{"compound": "LiNi2P2Y", "space_group": "P-3m1", "method": "PBE", "volume [Å³ per atom]": 14.0}
{"compound": "PdRb2", "space_group": "Fm-3m", "method": "r2SCAN+rVV10", "volume [Å³ per atom]": 42.5}
{"compound": "Ca3PdSr", "space_group": "Pm-3m", "method": "PBEsol", "volume [Å³ per atom]": 36.5}
{"compound": "germanium (Ge)", "system": "P = 2 GPa", "method": "LDA", "volume [Å³ per atom]": 22.2, "lab value": "Ge (Fd-3m) at ambient pressure: volume 22.64 Å³/atom (298 K, diffraction)"}
{"compound": "In2Po4Ra", "space_group": "P4/nbm", "method": "r2SCAN", "volume [Å³ per atom]": 42.8}
{"compound": "Eu2IrPtSn4", "space_group": "Amm2", "method": "r2SCAN", "volume [Å³ per atom]": 23.7}
{"compound": "CaCr2NaO6", "space_group": "Pc", "method": "r2SCAN+U", "volume [Å³ per atom]": 11.3}
{"compound": "zincblende cadmium(II) selenide", "system": "P = 3 GPa", "method": "Stillinger-Weber (force field)", "volume [Å³ per atom]": 26.3, "lab value": "CdSe (P63mc) at ambient pressure: volume 28.05 Å³/atom (diffraction)"}
{"compound": "LiMoO6Os", "space_group": "P42nm", "method": "r2SCAN+U", "volume [Å³ per atom]": 10.8}
{"compound": "I6PbTh", "space_group": "R3", "method": "rev-vdW-DF2", "volume [Å³ per atom]": 45.2}
{"compound": "NiAs-type CuSn", "space_group": "P63/mmc", "system": "under biaxial strain of -1.2% in the (0001) plane", "method": "PBEsol", "volume [Å³ per atom]": 18.0, "lab value": "unstrained CuSn (P63/mmc): volume 19.33 Å³/atom (diffraction)"}
{"compound": "CaRh2", "space_group": "Fd-3m", "method": "r2SCAN", "volume [Å³ per atom]": 17.6}
{"compound": "BiBrCdO2", "space_group": "Cmcm", "method": "HSE06", "volume [Å³ per atom]": 19.6}
{"compound": "Pt2Pb3", "space_group": "P63/mmc", "method": "r2SCAN", "volume [Å³ per atom]": 24.3}
{"compound": "Al2CoRh", "space_group": "P4/mmm", "system": "-1.5% [100] uniaxial strain", "method": "PBE", "volume [Å³ per atom]": 12.6}
{"compound": "BFe2SiTi", "space_group": "Cmcm", "method": "r2SCAN", "volume [Å³ per atom]": 12.0}
{"compound": "Y5Ru2", "space_group": "C2/c", "method": "PBE", "volume [Å³ per atom]": 26.1}
{"compound": "Al3As2P", "space_group": "P3m1", "system": "under biaxial strain of +1% in the (10-10) plane", "method": "GFN1-xTB (tight binding)", "volume [Å³ per atom]": 21.8}
{"compound": "NbS2", "space_group": "R3m", "method": "PBE", "volume [Å³ per atom]": 22.1}
{"compound": "AlBaGeH", "space_group": "P3m1", "system": "+1.6% [0001] uniaxial strain", "method": "SevenNet-0 (machine-learned potential)", "volume [Å³ per atom]": 22.3, "lab value": "unstrained AlBaGeH (P3m1): volume 21.32 Å³/atom (300 K, diffraction)"}
{"compound": "AlInP2", "space_group": "Pmn21", "method": "r2SCANh", "volume [Å³ per atom]": 22.8}
{"compound": "CdGa2Sb4Si", "space_group": "I-42m", "method": "r2SCAN+rVV10", "volume [Å³ per atom]": 29.2}
{"compound": "Mo4Sn", "space_group": "P4/nmm", "method": "r2SCAN", "volume [Å³ per atom]": 17.6}
{"compound": "CsFO3W", "space_group": "Cm", "method": "r2SCAN", "volume [Å³ per atom]": 16.8}
{"compound": "InN2Sc", "space_group": "R3m", "system": "under biaxial strain of +0.8% in the (0001) plane", "method": "PBEsol", "volume [Å³ per atom]": 15.0}
{"compound": "Co4Ge3Ti3", "space_group": "Imm2", "system": "treated as non-magnetic", "method": "r2SCAN", "volume [Å³ per atom]": 13.5}
{"compound": "CuNiRu2", "space_group": "P3m1", "method": "MACE-MPA-0 (machine-learned potential)", "volume [Å³ per atom]": 12.8}
{"compound": "Hf3Ni2Zr", "space_group": "Fmm2", "method": "PBE", "volume [Å³ per atom]": 18.1}
{"compound": "Lu3O16PbV4", "space_group": "Amm2", "method": "r2SCAN", "volume [Å³ per atom]": 13.1}
{"compound": "K2HfAs6O12", "space_group": "P21/c", "method": "r2SCAN", "volume [Å³ per atom]": 19.5}
{"compound": "AlCoCu3", "space_group": "P213", "method": "PBE", "volume [Å³ per atom]": 12.3}
{"compound": "GaLi2Pt", "space_group": "F-43m", "method": "PET-OMAD-S (machine-learned potential)", "volume [Å³ per atom]": 13.4, "lab value": "volume 13.97 Å³/atom (diffraction)"}